Simulation summary

When wurtzite-stannite Cu2MgSiS4 is calculated with r2SCAN+rVV10, the enthalpy of formation is -0.8 eV per atom. Experimentally, RbN3 (I4/mcm) has a bulk modulus of 18.4 GPa (295 K, in-situ high-pressure X-ray diffraction). We ran DFT-r2SCAN on α-RbN3 and found that its B0 is 21 GPa.